Calculated properties

With HSE, we obtain for Cu_Ca in hexagonal CaCuP (P63/mmc, #194) a (0/-) charge transition level above the VBM of 0.01 eV and a (0/-) charge transition level below the CBM of 0.40 eV. With HSE, we obtain for Cs2RbCdF5 (Immm) a theoretical energy gap of 6.17 eV. Calculations on CaPt6Al12 (R-3m) with r²SCAN yield a mean interband ε″ (800–2500 nm) of 25. With LC-ωPBE, we obtain for β-ZnMoO4 a theoretical energy gap of 9.19 eV. In experiments on it, the band gap is 3.22 eV (wolframite). Calculations on a (110) slab of tetragonal HfPd2Au (P4/mmm, #123) (film thickness 7.3 Å) with GGA-PBEsol yield a surface energy of 1.48 J/m². With r2SCAN0, we obtain for CaSc2O4 (Pnma) a cell volume per atom of 11.6 A^3/atom. Experiment gives it a volume of 12.20 Å³/atom (diffraction). Calculations on tetragonal TaTe4 (P4/ncc, #130) with r2SCAN+rVV10 yield a square root of the per-axis mean-square displacement (MSD) of Ta at 0 K of 0.031 Å and a square root of the per-axis mean-square displacement (MSD) of Te at 0 K of 0.038 Å. Calculations on monoclinic GdSbI6 (C2, #5) with r2SCAN+rVV10 yield a density-of-states mass of conduction electrons of 25 m₀, a conduction-band effective DOS at 300 K of 3.1e+21 cm⁻³, an energy separation to the next conduction band of the same spin of 0.00 eV, an absolute energy difference between the majority- and minority-spin conduction band edges of 0.32 eV, a m_h* of 1.3 m₀ and an in-plane m_h* of 1.2 m₀.